First-principles data

Q: What does DFT-HSE06 give for SrRuF6 (P-1)?
A: The calculated bandgap energy is 2.44 eV.

Task: estimate the r2SCAN+rVV10 result for SnP2S6 (R3).
Answer: calculated bandgap energy 1.56 eV
When it is measured, the band gap is 2.3 eV (layered rhombohedral R3, single crystal, UV-Vis-NIR transmission).

Q: What does G0W0 with spin-orbit coupling give for CaMgTe2 (R-3m)?
A: The calculated bandgap energy is 3.02 eV.

Task: estimate the BLYP result for rock-salt InAs (Fm-3m) (at 1 GPa).
Answer: calculated bandgap energy 0.00 eV
When InAs (sphalerite, F-43m) at ambient pressure is measured, the band gap is 0.36 eV (at Γ).

Task: estimate the DFT-HSE06 result for PuTa3O10 (Fddd).
Answer: calculated bandgap energy 4.27 eV

Q: What does DFT-HSE06 give for CsKHgS2 (Cmme)?
A: The calculated bandgap energy is 3.23 eV.

Q: What does DFT-r2SCAN give for Ni8B3C (P422)?
A: The calculated bandgap energy is 0.00 eV.

Q: What does DFT-r2SCAN give for MgNi3S4 (P-43m) (applied [001]–[110] shear of +1.5%)?
A: The calculated bandgap energy is 0.00 eV.

Q: What does DFT-HSE06 give for the (1 0 0) face of Rb2CdCl2Br2 (I4/mmm) (d_slab = 10.4 Å)?
A: The calculated bandgap energy is 4.04 eV.

Q: What does DFT-HSE06 give for ZnSb2H4F16 (P-1)?
A: The calculated bandgap energy is 7.17 eV.

Q: What does DFT-HSE06 give for AlOF (Pnma)?
A: The calculated bandgap energy is 7.30 eV.

Task: estimate the DFT-HSE06 result for YRhSb2 (P4/nmm).
Answer: calculated bandgap energy 0.00 eV

Q: What does DFT-r2SCAN give for Ba2Pt3AgGe4 (P-4m2)?
A: The calculated bandgap energy is 0.00 eV.

Q: What does DFT-HSE06 give for infinite-layer SrCuO2 (P4/mmm) (at 8 GPa)?
A: The calculated bandgap energy is 0.00 eV.
As measured, SrCuO2 (phase not stated) at ambient pressure has an optical gap of 1.8 eV.

Q: What does DFT-r2SCAN give for LaAg3F6 (P2_1/c)?
A: The calculated bandgap energy is 1.85 eV.

Task: estimate the DFT-HSE06 result for Zr2GeC MAX phase (P63/mmc).
Answer: calculated bandgap energy 0.00 eV

Q: What does DFT-HSE06 give for YAgSe2 (Cm)?
A: The calculated bandgap energy is 1.50 eV.

Q: What does DFT-r2SCAN give for CrNi8Ir2 (C2/m)?
A: The calculated bandgap energy is 0.00 eV.

Q: What does DFT-HSE06 give for ilmenite-type zinc metagermanate (R-3)?
A: The calculated bandgap energy is 4.44 eV.

Q: What does DFT-HSE06 give for FrNaF2 (P4/nmm)?
A: The calculated bandgap energy is 6.88 eV.

Q: What does SG4 give for Zr6Sn2O (Fm-3m) (on the lattice of Ti6Sn2O)?
A: The calculated bandgap energy is 0.00 eV.

Task: estimate the HSE12 result for AlB3As4 (R3m) (+3% uniaxial deformation along [1-100]).
Answer: calculated bandgap energy 0.88 eV

Task: estimate the r2SCAN+rVV10 result for Cs3Ca2PaS6 (C2/m).
Answer: calculated bandgap energy 2.42 eV

Task: estimate the DFT-HSE06 result for InScB2N4 (I-42m) (on the lattice of InGaB2N4).
Answer: calculated bandgap energy 3.24 eV